Computed values

| formula | symmetry | case | theory | result | observed |
|---|---|---|---|---|---|
| TiBeSi | P63/mmc | - | PBEsol, harmonic | edge ratio ν_high/ν_low of the lowest-frequency vibrational band gap calculated with PBEsol (1 if no gap opens) 1.58; PBEsol zero-point energy 69.1 meV/atom; phonon entropy at 298 K calculated with the PBEsol functional 51.3 J/(mol K) | - |
| RuTe2 | Pa-3 | element: Te | r²SCAN+rVV10, harmonic | r2SCAN ratio of the top to the bottom of the first phonon gap (1 if gapless) 1; E_ZPE (r2SCAN) 31.2 meV/atom; vibrational contribution to the entropy at 298 K using the r²SCAN functional 96.6 J/(mol K); Te phonon band center from r2SCAN 155 1/cm; ⟨F⟩_Te (r²SCAN) 195 N/m; one-dimensional root-mean-square displacement of tellurium at 0 K from r2SCAN 0.0309 Å | standard entropy 94.95 J/(mol K) (powder, 298.15 K, adiabatic calorimetry) |
| Ti4NiBe | P4/mmm | element: Be | PET-OMat, harmonic (on a structure that the potential relaxed and DFT didn't) | upper-to-lower edge frequency ratio of the lowest phonon band gap (machine-learning potential, 1 if no gap) 1.27; zero-point energy from a machine-learned potential 41.4 meV/atom; vibrational entropy at 298 K from a machine-learning potential 167.4 J/(mol K); harmonic heat capacity at 298 K by a learned potential 133.8 J/(mol K); MLIP-predicted mean beryllium phonon frequency 388 1/cm; rms displacement of Be along one axis at 298 K from a machine-learned potential 0.112 Å | - |
| KH4F5 | P422 | - | PBEsol, harmonic | edge ratio ν_high/ν_low of the lowest-frequency vibrational band gap calculated with PBEsol (1 if no gap opens) 1.74; PBEsol zero-point energy 137.2 meV/atom; phonon entropy at 298 K calculated with the PBEsol functional 250 J/(mol K) | - |